DFT results

trigonal CsRbBiF6 [P-31c] by DFT-r2SCAN => electrons per atom (filled shells, Cs 5p) 6.0, band centre from the valence band top (filled shells, Cs 5p) -6.39 eV, electrons per atom (filled shells, Rb 4p) 6.0, band centre from the valence band top (filled shells, Rb 4p) -8.90 eV, electrons per atom (filled shells, Bi 6s) 1.5, band centre from the valence band top (filled shells, Bi 6s) -8.13 eV
rhombohedral MgZnSeS [R3m] by DFT-r2SCAN => bulk over shear modulus 2.57, longitudinal sound speed 5.07 km/s, transverse sound speed 2.57 km/s, mean sound speed 2.88 km/s, Debye temperature 302 K, minimum lattice thermal conductivity 0.71 W/(m K)
Cu2Al2TeS3 [C2] by DFT-r2SCAN => elastic constant (C11) 127 GPa, elastic constant (C12) 64.0 GPa, elastic constant (C13) 46.7 GPa, elastic constant (C22) 107 GPa, elastic constant (C23) 60.2 GPa, elastic constant (C33) 118 GPa
Sr2PbO4 [Cmce] by DFT-HSE06 => calculated least direct gap 2.72 eV, density 6.62 g/cm³, energy above competing phases 42 meV/atom [expt.: Sr2PbO4 (orthorhombic Pbam): band gap = 1.75 eV (powder, 300 K, UV-Vis diffuse reflectance)]
tetragonal InAsS4 [I-4], at 600 K by r2SCAN+rVV10 => cubic forces at classical thermal displacements percent of harmonic 24, four phonon percent of heat carrying phonons scattering 21, tunnelling percent of conductivity 8
Ge2Si3C5 [P1], In substituting for Ge (next to 1 C), 1 in 8 by DFT-r2SCAN => lattice constant a 3.051 Å, lattice constant b 4.516 Å, lattice constant c 8.629 Å, mean distance from the doped site to its nearest neighbour 2.179 Å, change in volume per atom 1.109 %
monoclinic CaLaFeTaO6 [Pc] by r2SCAN+U => Neel temperature 13 K, mean field temperature 17 K, Curie Weiss temperature -18 K, magnon bandwidth 2.3 meV, fastest magnon speed 1.6 km/s
monoclinic Li3CeY2S6 [C2/m] by r2SCAN shifted to the HSE06 gap => calculated onset above band gap 0.26 eV, onset of direct absorption at 10 per μm 5.38 eV, direct absorption at 589 nm 0.00 per μm, efficiency of an ideal solar cell 0.5 μm thick by direct absorption 5.0 %
monoclinic SrNiTiS3 [P2_1/m] by DFT-HSE06 => calculated band gap 1.03 eV
monoclinic Tl3ScPu2Te6 [C2/m] by r2SCAN+rVV10 shifted to the HSE06 gap => refractive index at 589 nm (at 42° from c) 3.36, refractive index at 589 nm (along b) 3.55, refractive index at 589 nm (at 24° from a) 3.58
ScPd6Sb2 [C2/m] by DFT-r2SCAN (remark: metallic, and in good metals electrons carry most of the heat) => bulk over shear modulus 4.83, longitudinal sound speed 4.17 km/s, transverse sound speed 1.68 km/s, mean sound speed 1.90 km/s, Debye temperature 221 K, minimum lattice thermal conductivity 0.64 W/(m K)
Ru2AgNiAl4 [P4mm] by TM => calculated band gap 0.00 eV